Calculated properties

Calculations on ScSi (Pnma) with r²SCAN yield a bulk modulus B of 107 GPa.

With r2SCAN+rVV10, we obtain for Rb2MnNp2S6 (C2/m) an electron effective mass along a of 18 m₀ and a b-axis electron effective mass of 21 m₀.

With r²SCAN, we obtain for CaFeTi2N4 (Cmcm) a formation energy from the elements of -1.29 eV/atom.

With r²SCAN, we obtain for YMnIr (Imma) a total magnetic moment per atom of 0.00 Bohr magnetons per atom.

With r2SCAN with HSE06 band edges, we obtain for the V_{O} defect in Y2OS2 (P2_1/c) (in the growth that favours it most) (remark: further charges may be stable) a defect formation energy of the +2 charge state for E_F at the valence band edge of -2.97 eV, a defect formation energy of the +1 charge state for E_F at the valence band edge of -1.18 eV and a defect formation energy of the 0 charge state for E_F at the valence band edge of 1.47 eV.

With r2SCAN+rVV10, we obtain for tetragonal Pt2Si(100) deposited on orthorhombic BaCu4S3(011) a shortest interfacial contact distance of 2.39 Å and an interfacial dipole shift of 0.85 eV.

Calculations on non-crystalline Ta26.1Si2.9O71 with r²SCAN (remark: a learned potential made the glass) yield a static relative permittivity of 16.181.

Calculations on Mg2InIrO6 (R3) with r²SCAN yield a maximum spin moment within an atomic sphere of 0.81 Bohr magnetons.

Calculations on the V_{Pd}^0 defect in Sr5Y2Pd17 (Cmm2) (Pd-rich) with r²SCAN yield a formation energy of 0.44 eV.

Calculations on Cs3Sm2TbTe6 (C2/m) with r2SCAN+rVV10 (remark: 4f levels left out) yield a theoretical direct band gap of 2.05 eV, a theoretical band gap in the presence of spin-orbit coupling of 1.19 eV and a theoretical smallest same-k valence-to-conduction gap with SOC of 1.92 eV.

Calculations on ZnNiTi(PO4)3 (R3c) with r2SCAN+U yield a mean Bader effective charge Q_B of Zn of 1.48 e, a mean Bader effective charge Q_B of Ni of 1.58 e, a mean Bader effective charge Q_B of Ti of 2.49 e, a mean Bader effective charge Q_B of P of 3.90 e and a mean Bader effective charge Q_B of O of -1.44 e.

Calculations on LaRuMnSi2 (F222) with MACE-MPA-0 (machine-learned potential) yield a polycrystalline transverse sound velocity of 2.929 km s⁻¹ and a Debye characteristic temperature from elastic data of 371.4 K.

With PBEsol, we obtain for Ti5Si2C3 (R-3m) a formation energy from the elements of -0.90 eV/atom.

Calculations on Pt3AgZn4 (Pmmm) with r²SCAN yield an interband part of Im ε(ω) at a photon energy of 3 eV of 8.6 and an interband part of Im ε(ω) at a photon energy of 5 eV of 6.6.

With PBEsol+DMFT, we obtain for the Sn_{Mn} defect in L12 MnNi3 (Pm-3m) (12.5% Sn) a largest long-lived d-shell local moment in the paramagnetic state of 3.512 Bohr magnetons and a largest instantaneous d-electron local moment of 3.677 Bohr magnetons.

Calculations on TiMoSi (P-62m) with HSE06 yield a theoretical energy gap of 0.00 eV.

With r2SCAN+rVV10, we obtain for HgC12N6H8Cl2 (P-1) a shear modulus of 5.4 GPa, a Young's modulus (Y) of 14.4 GPa, a Poisson coefficient of 0.33, a D_calc of 2.53 g/cm^3, a modulus of hydrostatic compression of 12.7 GPa and an A_U of 6.0.

With r²SCAN, we obtain for RbCd3V3O11 (P2_1/c) an atomic volume of 14.2 Å3/atom. In experiments on it, the volume is 14.22 Å³/atom (diffraction).

With PET-OMAD-S (machine-learned potential), we obtain for Nb3MoAl2C2 (P3m1) a lowest zone-centre optic mode frequency (negative when imaginary) of 80.53 cm⁻¹.

With r²SCAN, we obtain for Ti2VAu (Ama2) a principal EFG component V_zz at the V site of 3.96 ×10²¹ V/m², a η of the EFG at V of 0.08, an abs(C_Q) for V of 4.98 MHz and a highest V NQR frequency of 1.07 MHz.

With r2SCAN with HSE06 band edges, we obtain for M-type HoTaO4 (remark: only lower bounds) a p-type doping limit above the VBM of 1.19 eV and an n-type doping limit (E_CBM − E_F) of 0.52 eV.

Calculations on Ru8B3 (P6_3/mmc) with r²SCAN yield a theoretical energy gap of 0.00 eV.

Calculations on SnBi4S7 (P-3m1) with LDA (remark: doubtful: it includes the strain energy of another functional's geometry) yield a formation energy from the elements of -0.45 eV/atom.

With r2SCAN+rVV10, we obtain for TlAg2AsCl6 (R3) a m_e* in the ab plane of 1.6 m₀ and a c-axis electron effective mass of 1.1 m₀.

With r²SCAN, we obtain for CaScPt2Zn2 (P-3m1) a spectral extent of optical hyperbolicity of 0.11 eV and an average interband dielectric loss factor ε″ over the 800–2500 nm band of 20.

With r2SCAN with HSE06 band edges, we obtain for Sm on Tb's site in LiTbSe2 (R-3m) (in the growth that favours it most) a defect formation energy of the 0 charge state for E_F at the valence band edge of 0.04 eV.

Calculations on Ga on As's site next to a vacancy of As in zinc-blende GaAs (F-43m) with r²SCAN (remark: Ga_As–v_As(-3) can rearrange into a lower defect; Ga_As–v_As can rearrange into a lower defect) yield a metastable (3-/2-) thermodynamic transition level above the valence band edge of 0.87 eV.

With r2SCAN+U, we obtain for In3CrF6 (Fm-3m) an E_hull of 94 meV per atom and a D_calc of 4.82 g/cm^3.

Calculations on CoPt4 (I4/m) with r²SCAN yield an unscreened Drude plasma energy of 4.81 eV, a plasmonic quality factor −ε_1/ε_2 at 633 nm of 0.45, a solar absorptivity of the opaque material of 29 %, a visible transmittance T_vis at a film thickness of 10 nm of 14 %, a spectral extent of optical hyperbolicity of 0.00 eV and an average interband dielectric loss factor ε″ over the 800–2500 nm band of 65.

With r2SCAN+rVV10 with HSE06 band edges, we obtain for the P_{Si} defect in chalcopyrite CdSiSb2 (remark: further charges may be stable) a ZPL position for hole capture by a center of charge -1 of 0.64 eV and a structural relaxation energy after a defect of charge -1 captures a hole of 0.63 eV.

With r²SCAN, we obtain for Zr2Fe3Co (R-3m) a mean energy for a set of vacant lattice sites of 2.40 eV.

Calculations on Fm-3m Rb2Se(110) on R3m BaTiO3(11-20) with r2SCAN+rVV10 with HSE06 band edges yield a valence band offset ΔE_v (positive if lower in BaTiO3) of 1.86 eV and a conduction band offset ΔE_c (positive if lower in BaTiO3) of 0.83 eV.